Computed values

[DFT-r2SCAN] Pt2Fe [I4/mmm]: formation energy from the elements = -0.31 eV per atom
[r2SCAN+D3(BJ)] C3H12GaN [R3m]: average volume per atom = 9.0 Å³ per atom [experiment: volume 9.78 Å³/atom (150 K, diffraction)]
[DFT-r2SCAN] In3Se2 [R-3m]: electron–phonon coupling constant λ = 0.48, relative contribution of the three lowest phonon branches to λ = 22 %, superconducting critical temperature T_c = 0.56 K, anisotropic T_c = 0.62 K, McMillan superconducting critical temperature = 0.66 K, Allen-Dynes superconducting critical temperature = 0.67 K
[DFT-r2SCAN] Ga3ZnY2 [Imm2]: interband contribution to ε_2 at 0.5 eV = 43, interband contribution to ε_2 at 0.75 eV = 19, interband contribution to ε_2 at 1 eV = 16, interband contribution to ε_2 at 1.25 eV = 15, interband contribution to ε_2 at 1.5 eV = 20, interband contribution to ε_2 at 2 eV = 14
[r2SCAN+U] Cr2O5P [C2/c]: CBM effective mass = 2.70 m_0
[HISS+SOC] ordered Pt3In0.5Al0.5 [P4/mmm]: mean density of states in a window of roughly ±0.2 eV centred on E_F = 0.487 states/eV per atom
[DFT (LDA)] InN [F-43m]: average volume per atom = 15.1 Å³ per atom [experiment: InN (P63mc): volume 15.39 Å³/atom (diffraction)]
[DFT-PBE] cotunnite-type SnCl2 [Pnma]: computed band gap = 3.13 eV [experiment: band gap 3.9 eV (300 K, diffuse reflectance)]
[r2SCAN with HSE06 band edges] MgZn3O4 [Pmn21], Cl on O's site, site 2a at 0 0.17 0.62, in the growth that favours it most: E_form at the VBM (q = +1) = -1.79 eV, E_form at the VBM (q = 0) = 1.36 eV
[r2SCAN+D3(BJ)] Li2InGaTe4 [I-4] (remark: doubtful): CBM effective mass = 0.27 m_0
[DFT-r2SCAN] RuRh3 [Pm-3m], (111) surface, 8.7 Å film (remark: doubtful): mean density of states in a window of roughly ±0.2 eV centred on E_F = 1.327 states/eV per atom
[QSGW] MgCs2Se2 [Ibam]: smallest direct gap from quasiparticle self-consistent GW = 5.39 eV
[DFT-r2SCAN] WIr2Zn2 [Cmmm] (remark: elastically unstable): crystallographic density D_x = 15.6 g/cm3
[DFT-r2SCAN] Au2MgBa6 [Immm]: total spin magnetic moment with spin-orbit coupling = 0.62 μB per formula unit
[r2SCAN+rVV10] C6H5N3O [P21/c]: average Bader volume of C = 8.8 Å^3, average Bader volume of H = 4.7 Å^3, average Bader volume of O = 17.2 Å^3, average Bader volume of N = 14.9 Å^3
[DFT-r2SCAN] YAgW2O8 [C2/m], at 300 K: phonon thermal conductivity along the a axis = 1.3 W m-1 K-1, b-axis lattice thermal conductivity = 1.2 W m-1 K-1, c-axis phonon thermal conductivity k_ph = 1.3 W m-1 K-1
[r2SCAN+rVV10] RaCdOSe [P63mc]: magnitude of C_Q(O) = 4.33 MHz, highest-frequency O NQR line = 1.30 MHz, EFG tensor eigenvalue V_zz for Se = -11.9 ×10²¹ V/m², asymmetry parameter of the electric field gradient at Se = 0.00
[DFT-r2SCAN] RuCuLa2O6 [C2/m]: magnetic moment per atom = 0.30 μB per atom
[r2SCAN+rVV10] YAt2Br [C2/m]: average Bader volume of Y = 15.9 Å^3, average Bader volume of At = 54.8 Å^3, average Bader volume of Br = 41.4 Å^3
[DFT-r2SCAN] CrSb2F [I4/mmm]: fractional change in magnetic moment per fractional change in volume = 0.63
[r2SCAN with spin–orbit coupling] ZnO [P63mc], electrons: Seebeck coefficient at 900 K and a carrier concentration of 1e+18 cm⁻³ = -434 μV/K, Seebeck coefficient at 900 K and a carrier concentration of 1e+19 cm⁻³ = -246 μV/K, Seebeck coefficient at 900 K and a carrier concentration of 1e+20 cm⁻³ = -98 μV/K
[r2SCAN with HSE06 band edges] Hf2Y2O5Se2 [I4/mmm], selenium vacancy defect (remark: further charges may be stable): unpaired electron count at charge +2 = 0.00, unpaired electron count at charge +1 = 1, unpaired electron count at charge 0 = 0.00
[DFT-r2SCAN] AgNi2Hf2 [P4/mbm]: bare plasma frequency ω_pl = 3.82 eV, RMS Fermi velocity = 3.80 ×10⁵ m/s, ρλ = 13.6 ×10⁻¹⁶ Ω m², minimum plasma frequency = 3.29 eV, maximum Drude plasma frequency = 4.70 eV, figure of merit ρλ along the optimal transport axis = 9.85 ×10⁻¹⁶ Ω m²
[r2SCAN shifted to the HSE06 gap] CoLaS3 [Pnma]: computed absorption threshold measured from the band-gap energy = 0.38 eV, direct absorption onset at α = 10 μm⁻¹ = 1.49 eV, α_direct at λ = 589 nm = 35 per μm, photovoltaic efficiency limit of a 0.5 μm film from direct optical transitions = 20.9 %
[r2SCAN+U] Np3PtK2O12 [R-3m]: n(K 3p) per atom summed over filled states = 6.0, occupied K 3p band center relative to the valence band maximum = -12.95 eV, n(Pt 5d) per atom summed over filled states = 7.4, occupied Pt 5d band center relative to the valence band maximum = -3.74 eV, n(Np 6d) per atom summed over filled states = 1.6, occupied Np 6d band center relative to the valence band maximum = -3.72 eV
[r2SCAN shifted to the HSE06 gap] GaCuCl4 [Pna21]: long-wavelength limit of the optical refractive index n_∞ = 1.75, high-frequency dielectric constant ε_∞ = 3.08, refractive index at a wavelength of 589 nm = 1.79, long-wavelength birefringence = 0.021, 589 nm birefringence = 0.026, Abbe no. = 32
[r2SCAN+rVV10] C [R-3m]: a-axis length = 2.455 Å, length of lattice vector c = 20.52 Å, crystallographic density D_x = 2.235 g/cm3, avg. NN distance r_NN = 1.418 Å, shortest bond length from C to its first coordination sphere = 1.418 Å, maximum distance from C to its first-shell neighbors = 1.418 Å [experiment: C (hexagonal diamond, P63/mmc): density 3.51 g/cm³ (theoretical density)]
[r2SCAN+rVV10] GeV3OS4 [P-1]: highest magnetic moment on any atom = 1.88 μB, magnetic polarization J = 0.00 T, energetic preference for ferromagnetism over the lowest-lying alternative ordering = -49 meV per magnetic atom
[r2SCAN+rVV10] Ni3GeTe2 [P63/mmc]: layer exfoliation energy = 30.03 meV/Å^2
[DFT-r2SCAN] NiCoY2C [P4/mmm]: mean atoms-in-molecules (AIM) charge on Y = 1.66 e, mean atoms-in-molecules (AIM) charge on Co = -0.27 e, mean atoms-in-molecules (AIM) charge on Ni = -1.38 e, mean atoms-in-molecules (AIM) charge on C = -1.67 e
[DFT-PBEsol] TiRu2Al3 [Pm]: formation energy from the elements = -0.45 eV per atom
[DFT-r2SCAN] In2RhGd [Cmcm]: n(Gd 5d) per atom summed over filled states = 2.1, gadolinium 5d band centre (filled states only, Fermi level at zero) = -2.48 eV, n(Gd 4f) per atom summed over filled states = 7.1, gadolinium 4f band centre (filled states only, Fermi level at zero) = -5.61 eV, n(Rh 4d) per atom summed over filled states = 8.4, rhodium 4d band centre (filled states only, Fermi level at zero) = -2.30 eV